Computed values

DFT (r2SCAN) gives cubic TiTaMoCo [No. 216] a TN of 237 K, a magnetic ordering temperature in the mean-field approximation of 306 K and a Curie-Weiss temperature θCW of 49 K.

r²SCAN+U predicts that rhombohedral Zn2CoF6 [No. 146] has a TN of 0.31 K, a magnetic ordering temperature in the mean-field approximation of 0.86 K, a Curie-Weiss temperature θCW of -2.4 K, a spin wave (SW) bandwidth WSW of 0.28 meV and a spin-wave velocity along the fastest direction of 0.16 km s⁻¹.

Experiment gives BiFeO3 (R3c) a Néel temperature of 650 K (approximate, neutron diffraction). Experiment gives BiFeO3 (R3c) a highest magnon energy of 72.5 meV (at 5 K, by inelastic neutron scattering, on co-aligned single crystals). DFT (r2SCAN) predicts that rhombohedral BiFeO3 [No. 167] has a TN of 609 K, a magnetic ordering temperature in the mean-field approximation of 826 K, a Curie-Weiss temperature θCW of -806 K, a spin wave (SW) bandwidth WSW of 94 meV and a spin-wave velocity along the fastest direction of 33 km s⁻¹.

r²SCAN+U+rVV10 gives monoclinic Cs3NaV2Cl9 [No. 12] a TN of 22 K, a magnetic ordering temperature in the mean-field approximation of 100 K, a Curie-Weiss temperature θCW of 65 K and a spin wave (SW) bandwidth WSW of 54 meV.

r²SCAN+U+rVV10 gives cubic Na6FeBr2Cl6 [No. 225] a TN of 0.32 K, a magnetic ordering temperature in the mean-field approximation of 0.74 K and a Curie-Weiss temperature θCW of -1.9 K.

r²SCAN+rVV10 gives monoclinic KGdSiS4 [No. 4] a TN of 0.12 K, a magnetic ordering temperature in the mean-field approximation of 1.3 K and a Curie-Weiss temperature θCW of -0.84 K.

In experiments on MoF3 (R-3c), the Néel temperature is 185 K (NMR). r²SCAN+U predicts that cubic MoF3 [No. 221] has a TN of 256 K, a magnetic ordering temperature in the mean-field approximation of 355 K, a Curie-Weiss temperature θCW of -362 K, a spin wave (SW) bandwidth WSW of 61 meV and a spin-wave velocity along the fastest direction of 22 km s⁻¹.

DFT (r2SCAN) gives rhombohedral CrMoO3 [No. 148] a TN of 819 K, a magnetic ordering temperature in the mean-field approximation of 1760 K, a Curie-Weiss temperature θCW of -802 K and a spin wave (SW) bandwidth WSW of 447 meV.

DFT (r2SCAN) gives Ba2CoN2 [C2/m] a TN of 51 K, a magnetic ordering temperature in the mean-field approximation of 730 K and a Curie-Weiss temperature θCW of -692 K.

DFT (r2SCAN) gives cubic ScMnRuAl [No. 216] a TN of 250 K, a magnetic ordering temperature in the mean-field approximation of 405 K, a Curie-Weiss temperature θCW of 262 K, a spin wave (SW) bandwidth WSW of 89 meV, a spin-wave velocity along the fastest direction of 18 km s⁻¹ and a magnon velocity (minimum) of 9.8 km s⁻¹.